[DFT-r2SCAN] LaRhPdAu (No. 47): computed VBM–CBM gap = 0.00 eV
[DFT-HSE06] CdIn2P2Te (No. 44): computed VBM–CBM gap = 1.20 eV
[DFT-HSE06] C8H4K2O4 (No. 14): computed VBM–CBM gap = 4.53 eV
[HISS] Na2ThF6 (P321), (10-10) surface, 20.7 Å film: computed VBM–CBM gap = 9.58 eV
[DFT-HSE06] TaPt(001) (No. 51), 19.9 Å thick film: computed VBM–CBM gap = 0.00 eV; vs experiment: bulk TaPt (phase not stated): band gap 0 eV (a metal, no gap)
[DFT-HSE06] TlNpVCl6 (No. 163): computed VBM–CBM gap = 3.69 eV
[DFT-PBEsol] Rb2AgNiF6(110) (No. 225), 11.9 Å thick film: computed VBM–CBM gap = 0.00 eV
[DFT-HSE06] In3Ga5O12 (No. 230): computed VBM–CBM gap = 3.39 eV
[DFT-HSE06] In4AlSb3P2 (Cm), +1% biaxial strain in the (001) plane, other dimensions held: computed VBM–CBM gap = 0.64 eV
[DFT-r2SCAN] Li2Si2O5 (No. 37), spin-restricted: computed VBM–CBM gap = 5.95 eV
[HSE06+D3] Po2Bi2S (No. 166), ultrathin sheet, layer count 1: computed VBM–CBM gap = 1.07 eV
[DD-r2SCANH] LiO (No. 12): computed VBM–CBM gap = 7.10 eV; vs experiment: LiO (P63/mmc): optical gap 3.0 eV (powder, 295 K, UV/Vis diffuse reflectance)